First-principles data

| crystal | space group | case | observed | functional | remark | mean atomic volume [Å3/atom] |
|---|---|---|---|---|---|---|
| D019 Mn3Ga | P63/mmc | - | - | r2SCAN meta-GGA | - | 14.5 |
| orthorhombic GaPt2Ba | Pmmn | - | - | r2SCAN meta-GGA | - | 23.8 |
| monoclinic LuYSb2O8 | C2 | - | - | r2SCAN meta-GGA | - | 12.2 |
| Ta4Nb7Mo | I4/mmm | - | - | GGA-PBEsol | - | 17.3 |
| HfCuAl2 | Cmcm | - | - | r2SCAN meta-GGA | - | 15.9 |
| TiAg | Pmma | - | TiAg (P4/mmm): volume = 17.17 Å³/atom (diffraction) | r2SCAN meta-GGA | - | 17.2 |
| tetragonal Zn2SiSe4 | I-42m | - | - | r2SCAN+rVV10 | - | 23.5 |
| Rh1.5Ni0.5Ge | Pnma | randomly mixed alloy | - | r2SCAN meta-GGA | - | 13.4 |
| trigonal Mg5CaP4 | P-3m1 | - | - | mBEEF | - | 20.3 |
| monoclinic RhRuTa2 | C2/m | - | - | r2SCAN meta-GGA | - | 15.8 |
| rhombohedral ordered Ga0.25Al0.75P0.75Sb0.25 | R3m | - | - | r2SCAN meta-GGA | - | 22.5 |
| monoclinic ordered In0.5Al0.25Ga0.25P0.5As0.5 | P2 | - | - | PET-OMat-S (machine-learned potential) | - | 24.9 |
| monoclinic ordered In0.5Ga0.5S0.25Se0.75 | Pm | -2% isotropic strain within the (001) plane | - | HSE06+D3(BJ) | - | 24.3 |
| triclinic Ti7InLa24O48 | P1 | - | - | HSE06 hybrid DFT | - | 16.3 |
| SrLaAsS | R3m | - | - | r2SCAN meta-GGA | - | 29.1 |
| orthorhombic Li5PS4Cl2 | Amm2 | - | - | r2SCAN meta-GGA | - | 18.6 |
| α-AlCaNaF6 | - | - | AlCaNaF6 (P321): volume = 12.95 Å³/atom (diffraction) | r2SCAN meta-GGA | - | 12.7 |
| EuAuSb | P63/mmc | - | volume = 26.70 Å³/atom (diffraction) | r2SCAN+rVV10 | - | 26.2 |
| VSiO(PO4)2 | P4/ncc | - | volume = 12.02 Å³/atom (diffraction) | r2SCAN+U | - | 12.0 |
| monoclinic PdPoI2 | P2_1/m | - | - | r2SCAN+rVV10 | - | 31.9 |
| orthorhombic GaCuMn | Imma | - | - | r2SCAN meta-GGA | - | 13.8 |
| orthorhombic ordered Ga0.6Al0.4As0.8Sb0.2 | Imm2 | - | - | SOGGA11 | - | 24.0 |
| Heusler TiRu2Ga | Fm-3m | - | - | SevenNet-0 (machine-learned potential) | - | 14.3 |
| orthorhombic Pd2ZnSiO5 | P222_1 | spin polarization neglected | - | r2SCAN meta-GGA | - | 12.3 |
| monoclinic SnCd2Cu2Se5 | C2 | spin polarization neglected | - | r2SCAN+rVV10 | - | 25.0 |
| Mg3Ta2N5 | C2/m | - | - | r2SCAN meta-GGA | - | 10.2 |
| A15 Zr3Sn | Pm-3n | - | volume = 22.31 Å³/atom (diffraction) | r2SCAN meta-GGA | - | 22.4 |
| orthorhombic InAuS2 | Pccm | - | - | r2SCAN+rVV10 | - | 23.8 |
| SnTi2CGe2 | I-4m2 | - | - | HSE06 hybrid DFT | doubtful: it relaxed to a cell whose proportions differ from the given one's by over 8% | 20.6 |
| orthorhombic Ga6MgLa | Pmm2 | - | - | r2SCAN meta-GGA | - | 20.0 |
| monoclinic NbSi3C3Sn | Pm | - | - | r2SCAN meta-GGA | - | 14.0 |
| trigonal GaCu2Ac3O9 | P-3m1 | - | - | r2SCAN meta-GGA | - | 12.1 |